Computed values

compound  symmetry  system  method  remark  theoretical band gap [eV]  lab value
W2MoGeSi5  Fmm2, no. 42  +1.6% (001) biaxial strain  LDA  -  0.00  -
TiSe2  Pca21, no. 29  under 2 GPa pressure  HSEsol  -  0.68  TiSe2 (1T, normal state (1x1x1), P-3m1) at ambient pressure: band gap 0.08 eV (300 K, ARPES)
Pr4Sc3Rh5O18  P21, no. 4  -  r2SCAN  4f levels left out  1.13  -
Mn3Ir2Au  P4/mmm  -  r2SCAN  -  0.00  -
GaBP2  R3m, no. 160  -  SCAN  -  0.68  -
NaH4BO4  I41/a, no. 88  -  r2SCAN+rVV10  -  6.07  -
Bi2Te3  C2/m  -  r2SCAN+rVV10  -  0.71  Bi2Te3 (R-3m): band gap 0.14 eV (298 K, indirect)
Ba2MgCl4I2  I4/mmm  -  PBE  -  3.51  -
Tl3BO3  P63/m, no. 176  -  DD-r2SCANH with spin-orbit coupling  -  2.42  -
TiBAsO6  P2, no. 3  -  HSE06  -  5.66  -
rock salt CaSe  Fm-3m, no. 225  -  r2SCAN  -  2.52  band gap 3.85 eV (NaCl type, single crystal, 2 K, indirect, X conduction band to Gamma valence band)
Ba2YBSe5  P-1, no. 2  -  HSE06  -  2.29  -
silver subfluoride (Ag2F)  -  under uniaxial strain of +1% in the [1-100] direction  RPBE  -  0.00  unstrained Ag2F (hexagonal, P-3m1): band gap 0 eV (a metal, no gap)
YCu3Te3  R-3  -  HSE06  -  1.25  YCu3Te3 (trigonal, P-3): band gap 0.72 eV (thermal gap from conductivity)
wurtzite ZnS  P63mc  +3% biaxial strain in the (0001) plane  PBEsol  -  1.96  unstrained ZnS (2H, P63mc): band gap 3.91 eV (2 K, gap at Gamma)
LiBeN  P21/c, no. 14  -  HSE06  -  3.22  -
ordered Sn0.25Si0.75  P3m1, no. 156  -1.6% (0001) biaxial strain  r2SCAN  -  0.00  -
ordered Ga0.5Al0.5As  Cm, no. 8  -  HSE06@PBE  -  1.65  -
TaTe2Cl6  C2/m, no. 12  -  HSE06  -  1.42  -
rock salt CaS  -  -  HSE06  -  3.53  band gap 4.41 eV
Zr3Ge  Cmcm, no. 63  -  r2SCAN  -  0.00  Zr3Ge (tP32 (Ti3P), P42/n): band gap 0 eV (a metal, no gap)
CuPt-ordered In0.5Al0.5P(11-20) surface  -  t_film = 4.0 Å  HSE06@PBE  -  2.80  In0.5Al0.5P (alloy, F-43m): smallest direct gap 2.69 eV (film, 5 K)
LiGa2Sn  Fm-3m, no. 225  -  rev-vdW-DF2  -  0.00  -
CsCl-type KBr  -  under 8 GPa pressure  GW (G0W0@PBE)  doubtful: the step to a band edge, which was taken from another method's bands, may not hold here  7.48  KBr (Fm-3m) at ambient pressure: band gap 7.4 eV
CoPtO2 delafossite  -  -  r2SCAN+rVV10  -  0.00  band gap 0 eV (delafossite 3R, metallic, no gap)
Sb2Se3  -  2D form  HSE06  -  1.22  -
RbGa(SeO4)2  P321  -  r2SCAN  -  3.53  -
HfNiGe  F-43m, no. 216  lattice parameters set to HfNiSn values  vdW-DF-cx  -  0.52  -
LiZnAs  P4/nmm  -  HSE06  -  1.44  LiZnAs (F-43m): band gap 1.5 eV (direct)
Al3NAs2  I-4m2, no. 119  -  PBE  -  0.18  -
Ag4Hf3O8  R-3m, no. 166  -  PBE  -  1.79  -
hexagonal BaBr2  -  -  HSE06  -  4.93  -